[r2SCAN] AlB2-type TiB2 (space group P6/mmm): density of states within about 0.2 eV of the Fermi level = 0.126 states/eV per atom, Drude plasma energy (mean over directions) = 3.793 eV, Drude plasma energy (in the basal plane) = 3.901 eV, Drude plasma energy (along c) = 3.569 eV, resistivity times mean free path, ρλ (mean over directions) = 21.77 10⁻¹⁶ Ω m², resistivity times mean free path, ρλ (in the basal plane) = 19.99 10⁻¹⁶ Ω m²
[PBEsol] HfTaC2 (space group P-3m1), with the lattice vectors of TaNbC2: density of states within about 0.2 eV of the Fermi level = 0.287 states/eV per atom, mean Fermi velocity = 5.929 10⁵ m/s, Drude plasma energy (mean over directions) = 5.113 eV, Drude plasma energy (in the basal plane) = 5.152 eV, Drude plasma energy (along c) = 5.035 eV, resistivity times mean free path, ρλ (mean over directions) = 12.25 10⁻¹⁶ Ω m²
[PBE+SOC] CuSn (space group P63/mmc), with the lattice vectors of AlCu: density of states within about 0.2 eV of the Fermi level = 0.430 states/eV per atom, mean Fermi velocity = 8.871 10⁵ m/s
[PBE] NaCl-type SnAs, +1% axial strain in the [001] direction: density of states within about 0.2 eV of the Fermi level = 0.333 states/eV per atom, mean Fermi velocity = 14.33 10⁵ m/s, energy relative to the unstrained cell = 1.029 meV/atom, uniaxial stress, positive in tension = 1.326 GPa
[PBEsol] Be2HgP2 (space group P-3m1): density of states within about 0.2 eV of the Fermi level = 0.219 states/eV per atom
[r2SCAN] RuMoN (space group P4/nmm): density of states within about 0.2 eV of the Fermi level = 0.659 states/eV per atom, Drude plasma energy (mean over directions) = 5.652 eV, Drude plasma energy (in the basal plane) = 6.390 eV, Drude plasma energy (along c) = 3.765 eV, resistivity times mean free path, ρλ (mean over directions) = 7.526 10⁻¹⁶ Ω m², resistivity times mean free path, ρλ (in the basal plane) = 5.995 10⁻¹⁶ Ω m²
[PBE] h-Al2Ti: density of states within about 0.2 eV of the Fermi level = 0.429 states/eV per atom
[r2SCAN] MoRu (space group R-3m), with the lattice vectors of RuRh: density of states within about 0.2 eV of the Fermi level = 0.901 states/eV per atom, mean Fermi velocity = 6.352 10⁵ m/s, Drude plasma energy (mean over directions) = 9.400 eV, Drude plasma energy (in the basal plane) = 9.970 eV, Drude plasma energy (along c) = 8.143 eV, resistivity times mean free path, ρλ (mean over directions) = 4.413 10⁻¹⁶ Ω m²
[PBEsol] C54 TiSi2 (space group Fddd), at 2 GPa: density of states within about 0.2 eV of the Fermi level = 0.360 states/eV per atom, Drude plasma energy (mean over directions) = 5.189 eV, resistivity times mean free path, ρλ (mean over directions) = 12.06 10⁻¹⁶ Ω m² [observed: TiSi2 (Fddd) at ambient pressure: plasma energy = 4.2 eV (Drude fit to optical constants)]
[PBEsol] AgIr3 (space group P4/mmm): density of states within about 0.2 eV of the Fermi level = 0.750 states/eV per atom, mean Fermi velocity = 5.143 10⁵ m/s, shear modulus (Hill average) = 137.5 GPa, Young's modulus (Hill average) = 353.9 GPa, elastic constant C11 = 556.6 GPa, elastic constant C12 = 133.7 GPa
[LDA] K (space group Im-3m): density of states within about 0.2 eV of the Fermi level = 0.726 states/eV per atom, mean Fermi velocity = 8.119 10⁵ m/s, shear modulus (Hill average) = 1.44 GPa, Young's modulus (Hill average) = 3.92 GPa, elastic constant C11 = 5.10 GPa, elastic constant C12 = 4.33 GPa [observed: shear modulus = 1.3 GPa (bcc), Young's modulus = 3.4 GPa, C11 = 3.7 GPa (cubic, single crystal, 295 K), C12 = 3.14 GPa (cubic, single crystal, 295 K)]
[RPBE] IrAg3 (space group P-6m2): density of states within about 0.2 eV of the Fermi level = 0.729 states/eV per atom, mean Fermi velocity = 4.638 10⁵ m/s